Calculated properties

When BaAs (space group P-62m, #189) is calculated with PBEsol, the lowest optical-branch frequency at the BZ center (negative for an imaginary mode) is 60.71 1/cm, the orientation-averaged phonon thermal conductivity at 300 K is 1.704 W m-1 K-1, the lattice contribution to the thermal conductivity normal to the c axis at 300 K is 1.778 W m-1 K-1, the c-axis lattice thermal conductivity at 300 K is 1.557 W m-1 K-1 and the average κL at 300 K (isotopically pure) is 1.707 W m-1 K-1.
We ran r2SCAN+rVV10 on BaSnS3 (space group C2/c, #15) and found that its electric field gradient Vzz at Ba is 5.59 ×10²¹ V/m², its electric field gradient asymmetry η at the barium nucleus is 0.68, its Ba quadrupolar coupling constant CQ (absolute value) is 31.9 MHz, its highest nuclear quadrupole resonance frequency of barium is 17.2 MHz, its electric field gradient Vzz at Sn is 10.3 ×10²¹ V/m² and its electric field gradient asymmetry η at the tin nucleus is 0.99.
We ran LDA+SOC on ZrPtGe (space group P63mc, #186) (remark: doubtful: it includes the strain energy of another functional's geometry) and found that its formation energy per atom is -1.0 eV per atom.
When Sn3AsTeSe (space group P21/m, #11) is calculated with r2SCAN+rVV10, the mean Bader effective charge QB of Sn is 0.76 e, the mean Bader effective charge QB of As is -0.80 e, the mean Bader effective charge QB of Te is -0.64 e and the mean Bader effective charge QB of Se is -0.86 e.
We ran r²SCAN on Mg3Ga12Sn (space group P4/mmm, #123) and found that its optical absorption per unit volume of a small spherical particle in water between 400 and 700 nm is 3.1 μm²/μm³ and its optical absorption per unit volume of a small spherical particle in water between 700 and 1350 nm is 0.82 μm²/μm³.
When CaF2(111) on a BaF2(111) substrate is calculated with r2SCAN+rVV10, the work of separation is 0.406 J m-2, the minimum atom–atom distance between film and substrate is 2.20 Å and the interfacial dipole shift is 0.456 eV.
We ran r2SCAN+rVV10 on Rb2HgBr (space group Cmcm, #63) and found that its width of the energy range where the principal components of Re ε differ in sign is 1.46 eV and its average imaginary part of the interband relative permittivity (800–2500 nm) is 2.2.
In experiments on unstrained Cu2ZnSnS4 (I-4), the volume is 20.02 Å³/atom (293 K, diffraction). We ran r²SCAN on primitive-mixed CuAu copper zinc tin sulfide ((001) biaxial strain, ε = -2.4%) and found that its cell volume per atom is 19 A^3/atom.
We ran r²SCAN on Sc4AgGa2Al (space group R-3m, #166) and found that its imaginary part of the interband dielectric function at 3 eV is 14 and its imaginary part of the interband dielectric function at 5 eV is 7.6.
When Zr3BS2 (space group C2/m) is calculated with r²SCAN, the Drude plasma frequency is 2.59 eV, the rms band velocity at the Fermi level is 4.26 ×10⁵ m/s, the figure of merit ρ0λ is 33.2 ×10⁻¹⁶ Ω m², the lowest plasma frequency ωp is 1.82 eV, the ωp,max is 2.99 eV and the resistivity–mean free path product along the best axis is 26.0 ×10⁻¹⁶ Ω m².
We ran HSE06+D3 on C8H7BrS2 (space group P-1, #2) and found that its calculated band gap is 2.2 eV.
We ran r2SCAN+U on Cu2Mn3Ti(PO4)6 (space group P1) and found that its electric field gradient Vzz at Ti is -3.73 ×10²¹ V/m², its electric field gradient asymmetry η at the titanium nucleus is 0.47, its Ti quadrupolar coupling constant CQ (absolute value) is 22.3 MHz and its highest nuclear quadrupole resonance frequency of titanium is 4.66 MHz.